DFT results

With PBEsol, we obtain for C2 Si1 Ti1 (R3m) ((0001) in-plane biaxial strain of +2%) a mean atomic volume of 12.0 Å3/atom.
With r2SCAN+rVV10, we obtain for N3 P2 Rb1 S1 (P2₁) a shear modulus G of 21 GPa and an elastic modulus of 54 GPa.
With PBEsol, we obtain for ordered Hf₀.₅Zr₀.₅O₂ (Pmmm) a mean atomic volume of 12.5 Å3/atom.
Calculations on Bi4 Cl5 O8 Y3 (P4mm) with r2SCAN yield a net magnetic moment μ of 0.00 μ_B/atom.
With r2SCAN, we obtain for C3 Ti1 W2 (R3m) a net magnetic moment μ of 0.00 μ_B/atom.
With PBE, we obtain for Au2 Cs1 Ge2 (001) (Cmcm) a surface energy per unit area of 0.22 J/m².
Calculations on 4H-SiC with aluminum and nitrogen doping concentrations of 10^20.1 and 10^19 cm^-3, respectively, grown at 1600 °C and anion share 1 with HSE06 defect energies in mass action yield a log10 of the p-type carrier density in 1/cm³ of 18.98, a log₁₀ of the charge carried by compensating defects in e per cm³ of 18.27 and a dopant supersaturation of 0.401 eV.
With SevenNet-0 (machine-learned potential), we obtain for Au1 Na2 (I4/mcm) a mean atomic volume of 25.9 Å3/atom. Experimentally, it has a volume of 25.31 Å³/atom (diffraction).
With r2SCAN+rVV10, we obtain for anti-Ruddlesden-Popper Sr4P2O (I4/mmm) a crystallographic density D_x of 3.90 g/cm³, a decomposition energy ΔE_d (compound minus competing phases) of -32 meV atom⁻¹ and a cohesive energy (E_coh) of 4.34 eV per atom.
Calculations on Br4 Cs2 H2 Sn1 (C2/m) (element: Sn) with r2SCAN, calibrated yield a ¹¹⁹Sn isomer shift of 1.49 mm/s.
With r2SCAN, we obtain for tetragonal LaC₂ ((001) in-plane biaxial strain of -1.2%) a density of states within about 0.2 eV of the Fermi energy of 0.325 states/eV per atom, an average Fermi velocity of 7.564 10⁵ m/s, a direction-averaged ω_p of 5.795 eV, an ω_p (basal plane) of 5.377 eV, a ħω_p,c of 6.553 eV and a direction-averaged ρλ of 12.54 10⁻¹⁶ Ω m².
With PET-OMAD-S+D3(BJ) (machine-learned potential), we obtain for Al2 As2 Ga1 Sb1 (I4̄m2) an enthalpy of formation of -0.19 eV per atom.
Calculations on B2 CoAl (Pm-3m) with PBEsol yield a crystallographic density D_x of 6.345 g/cm³, an average nearest-neighbour interatomic distance of 2.444 Å, a cell length a of 2.823 Å and an average Co-site bond length (12 nearest neighbors) of 2.570 Å. As measured, it has a density of 6.14 g/cm³ (B2, from lattice parameters) and a = 2.86 Å (CsCl type).
With r2SCAN+rVV10, we obtain for Pd1 Rb2 Se2 (Immm) a mean refractive index change per unit pressure of 12.57 10⁻³ per GPa, a stress-optical constant C_max of 56.1 per TPa, a max. AOFM for longitudinal acoustic waves of 74.61 10⁻¹⁵ s³/kg and a highest value of the Brillouin figure n⁷p²/(ρv) of 786.3 10⁻⁹ m² s/kg.
Calculations on Na2 O3 Zr1 (C2/m) with r2SCAN+rVV10 yield an effective mass of electrons of 1.21 mₑ.
Calculations on Ru1 Si2 Zr2 (P4/mbm) with r2SCAN yield a net magnetic moment μ of 0.00 μ_B/atom.
With GW (G₀W₀@LDA), we obtain for Al3 P1 Sb2 (P3m1) a calculated smallest direct gap of 0.512 eV.
With r2SCAN+rVV10, we obtain for Cl1 O7 Ta1 W1 (P1̄) a crystallographic density D_x of 6.12 g/cm³, a decomposition energy ΔE_d (compound minus competing phases) of 111 meV atom⁻¹ and a cohesive energy (E_coh) of 5.75 eV per atom.
With MACE-MPA-0 (machine-learned potential), we obtain for NiAs-type ScTe ([0001] axis strained uniaxially by -2.4%) a lowest zone-centre optic mode frequency (negative when imaginary) of 114.3 cm-1.
With r2SCAN, we obtain for antiperovskite Y₃TlC a net magnetic moment μ of 0.00 μ_B/atom.
Calculations on ScAlN2 (R-3m) (-0.8% biaxial strain in the (0001) plane) with GLLB-SC yield a hole effective mass (harmonic mean over directions) of 0.632 mₑ.
With r2SCAN+rVV10, we obtain for Pt1 Sr1 Zn1 (Pnma) a bandwidth of hyperbolic dispersion of 0.00 eV, a chroma of 10, a L* value of 79, a colour coordinate a* of -7, a CIE 1976 colour parameter b* of 7 and a lowest plasma energy E_p over electric-field directions of 3.75 eV.
With PBE0@PBE, we obtain for ordered Ga₀.₅Al₀.₅N (P4/mmm) ([110] axis strained uniaxially by -1.5%) a calculated smallest direct gap of 4.220 eV.
With r2SCAN+rVV10, we obtain for MgSO₄·4H₂O (P1) a calculated band gap of 6.05 eV.